{"formula": "GeSi2O6", "sg": "C2, No. 5", "xc": "r2SCAN0", "computed E_gap [eV]": 8.2}
{"formula": "NaScSe2", "sg": "R-3m, No. 166", "xc": "r2SCAN+rVV10", "wavenumber of the lowest optical phonon at the Γ point [cm^-1]": 133, "highest zone-centre phonon wavenumber with the longitudinal-optical (LO) correction [cm^-1]": 307}
{"formula": "CsCuF3", "sg": "I4/mcm, No. 140", "xc": "r²SCAN", "max. atomic moment [Bohr magnetons]": 0.71, "volume magnetization μ0M [T]": 0.00}
{"formula": "Cs3TlF4", "sg": "Pm-3m, No. 221", "xc": "HSE", "atomic volume [Å³/atom]": 27}
{"formula": "zinc-blende boron phosphide", "sg": "F-43m, No. 216", "xc": "PBEsol on HSE06 bands + SOC", "direction-averaged μe at 300 K [cm² V⁻¹ s⁻¹]": 1386, "orientation-averaged mobility of holes at 300 K [cm² V⁻¹ s⁻¹]": 1017, "experiment": "electron mobility = 120 cm²/(V s) (zincblende, 300 K, drift mobility), hole mobility = 500 cm²/(V s) (adamantine, 300 K, Hall mobility)"}
{"formula": "LuIn7P8S32", "sg": "I-4, No. 82", "xc": "r2SCAN+rVV10", "enthalpy of formation [eV per atom]": -0.6}
{"formula": "ordered CdS0.5Te0.5", "sg": "R-3m, No. 166", "xc": "GGA-PBEsol", "elastic modulus C13 [GPa]": 52.08, "elastic modulus C33 [GPa]": 100.2, "elastic modulus C44 [GPa]": 32.57, "νH": 0.328, "longitudinal wave speed cL in a polycrystal [km/s]": 3.867, "transverse acoustic velocity vT in polycrystalline form [km/s]": 1.957}
{"formula": "BaMn2(PO4)2", "sg": "P1, No. 1", "xc": "r²SCAN", "max. atomic moment [Bohr magnetons]": 4.08, "volume magnetization μ0M [T]": 0.00, "energy of the lowest non-ferromagnetic order relative to the ferromagnetic state [meV per magnetic atom]": -12}
{"formula": "CdMn4O5", "sg": "I4/m, No. 87", "case": "double counting: following, kelvin: 600", "xc": "PBEsol+DMFT at 600 K, paramagnetic", "Eg (DMFT, paramagnetic) [eV]": 2.3, "largest long-lived local moment along one axis in paramagnetic DMFT [Bohr magnetons]": 4.8, "largest instantaneous local magnetic moment along one axis from DMFT [Bohr magnetons]": 4.86}
{"formula": "NaAuSb", "sg": "P63mc", "xc": "r²SCAN", "density [g/cm3]": 8.28, "atomization energy per atom [eV per atom]": 2.71, "N(EF) [per eV per atom]": 0.64}
{"formula": "Co4NiPd", "sg": "P-6, No. 174", "xc": "r²SCAN", "net magnetic moment μ [μ_B/atom]": 1.4}
{"formula": "NiAs-type PtSn", "case": "at 6 gigapascals", "xc": "LAK", "computed E_gap [eV]": 0.0, "experiment": "PtSn (B8_1, P63/mmc) at ambient pressure: band gap = 0 eV (a metal, no gap)"}
{"formula": "nickel orthotellurate", "sg": "R3, No. 146", "xc": "r2SCAN+rVV10", "net magnetic moment μ [μ_B/atom]": 0.2}
{"formula": "ThGeSe", "sg": "I4/mmm, No. 139", "xc": "GGA-PBEsol", "line resistivity at 8 nm linewidth and 300 K (square cross-section) [uOhm cm]": 46.4}
{"formula": "Na2UO4", "sg": "Pbam", "xc": "r²SCAN", "enthalpy of formation [eV per atom]": -2.8, "experiment": "formation enthalpy = -1892.4 kJ/mol (α, 298.15 K, solution calorimetry)"}
{"formula": "Ag2HgBr4", "sg": "Cmmm", "xc": "GGA-PBEsol", "density [g/cm3]": 6.69}
{"formula": "Mn2NCl", "sg": "Pna2_1, No. 33", "xc": "GGA-PBE", "computed E_gap [eV]": 0.8}
{"formula": "Li3YBr4Cl2", "sg": "C2", "xc": "r2SCAN+rVV10", "net magnetic moment μ [μ_B/atom]": 0.0}
{"formula": "cubic rubidium sulfide", "case": "at 2 gigapascals", "xc": "GW (G0W0@PBEsol)", "computed direct gap Eg,dir [eV]": 4.365}
{"formula": "K5As2O4(N3)3", "sg": "P1", "xc": "DFT-LDA", "computed E_gap [eV]": 4.2}
{"formula": "Rb2K4O3", "sg": "P-3m1, No. 164", "xc": "an optimally tuned hybrid (PBE-based)", "tuned amount of Fock exchange in the short range [%]": 25.1, "Wannier spread Ω of the orbital used for tuning [Å²]": 1.49}
{"formula": "LiZn2BO4", "sg": "Pmn21", "xc": "r2SCAN, with polar phonons by Feynman's polaron", "electron large-polaron effective mass [m₀]": 0.540}
{"formula": "K2MgSnI6", "sg": "P312, No. 149", "xc": "DD-r2SCANH with spin-orbit coupling", "computed E_gap [eV]": 4.1}
{"formula": "La2Ni2I", "sg": "P-6m2, No. 187", "xc": "r2SCAN+rVV10", "atomic volume [Å³/atom]": 26}
{"formula": "Ra2CuScO4", "sg": "P4/mmm, No. 123", "xc": "a calculation of effective masses (r2SCAN on HSE06's structure, without spin-orbit coupling)", "mean hole effective mass mh* [m₀]": 3.90, "electron density-of-states effective mass [m₀]": 3.91, "electron effective mass in the lightest direction [m₀]": 1.36, "electron effective mass in the heaviest direction [m₀]": 2.46, "energy separation to the next conduction band at the CBM [eV]": 1.28, "density of states effective mass of holes mdh [m₀]": 10.62}
{"formula": "Al(N3)Cl2", "sg": "P-1, No. 2", "xc": "r2SCAN+rVV10", "energy relative to competing phases [meV atom⁻¹]": 294}
{"formula": "FeP2O6", "sg": "C2/c, No. 15", "xc": "r2SCAN+U", "atomic volume [Å³/atom]": 12}
{"formula": "Cs3Ta2NbO9", "sg": "P-3m1, No. 164", "xc": "SevenNet-l3i5 (machine-learned potential)", "VRH shear modulus G [GPa]": 108.7, "Hill-averaged Young's modulus [GPa]": 270.1, "elastic modulus C11 [GPa]": 315.1, "elastic modulus C12 [GPa]": 99.74, "elastic modulus C13 [GPa]": 108.6, "elastic modulus C33 [GPa]": 306.3}
{"formula": "Y2ScTl3", "sg": "P-3m1", "xc": "r²SCAN", "density [g/cm3]": 8.97, "atomization energy per atom [eV per atom]": 3.49, "N(EF) [per eV per atom]": 0.61}
{"formula": "Zr4In5N3", "sg": "P-3m1, No. 164", "xc": "r²SCAN", "density [g/cm3]": 7.40, "atomization energy per atom [eV per atom]": 5.13, "N(EF) [per eV per atom]": 0.31}
{"formula": "CuAu-ordered In0.5Ga0.5P", "case": "(001) in-plane biaxial strain of -1%", "xc": "DFT-LDA", "electron effective mass [m₀]": 0.09, "experiment": "In0.5Ga0.5P (alloy, F-43m): electron mass = 0.092 m_e (film, optically detected cyclotron resonance)"}
{"formula": "Ca3BiSb", "sg": "R-3, No. 148", "xc": "r²SCAN", "density [g/cm3]": 3.91, "energy relative to competing phases [meV atom⁻¹]": 82, "atomization energy per atom [eV per atom]": 3.27}